Laboratory data

formula	unit cell volume (lab-measured)
HfGeTe (P4/nmm, 6 atoms per cell)	127.3 Å³, or 21.22 Å³ per atom